{"compound": "SnCu4Pd2", "space_group": "P4/nmm", "method": "r²SCAN", "density [g/cm³]": 9.78, "cohesive energy [eV/atom]": 4.01, "states at Fermi level [per eV per atom]": 0.244}
{"compound": "Ta4BC3", "space_group": "Cmcm", "method": "r2SCAN+rVV10", "formation energy [eV per atom]": -0.76}
{"compound": "perovskite MgKH3", "method": "SCAN", "volume [Å³ per atom]": 12.6, "measured": "volume = 13.04 Å³/atom (diffraction)"}
{"compound": "Ni2ZnF6", "space_group": "P-31m", "method": "r2SCAN+rVV10", "volume [Å³ per atom]": 10.8}
{"compound": "Ni2Eu", "space_group": "P63/mmc", "method": "r²SCAN", "bulk modulus [GPa]": 95}
{"compound": "Sn2CdSSe2", "space_group": "P3m1", "system": "at the lattice parameters of PbSn2SSe2", "method": "GGA-PBEsol", "remark": "doubtful: the gap is so narrow that the bands may be inverted", "hole mass (harmonic mean over directions) [m_e]": 0.283}
{"compound": "CsMgBr3", "space_group": "Pm-3m", "method": "PBEsol, harmonic", "lowest optical phonon at Γ (negative if imaginary) by PBEsol [cm⁻¹]": 56, "highest phonon at Γ without the LO shift by PBEsol [cm⁻¹]": 189, "lowest phonon among the waves that double the cell (negative if imaginary) by PBEsol [cm⁻¹]": 25, "most imaginary phonon (negative, or 0 if there is none) by PBEsol [cm⁻¹]": 0, "top of the phonon spectrum by PBEsol [cm⁻¹]": 252, "mean phonon frequency by PBEsol [cm⁻¹]": 100}
{"compound": "alpha-Zr2N2S", "system": "2 GPa", "method": "PET-OMAD-S (machine-learned potential)", "mean lattice thermal conductivity at 300 K [W/(m K)]": 20.94, "lattice thermal conductivity across the c axis at 300 K [W/(m K)]": 25.56, "lattice thermal conductivity along the c axis at 300 K [W/(m K)]": 11.71, "mean lattice thermal conductivity at 300 K with a single isotope of each element [W/(m K)]": 22.36}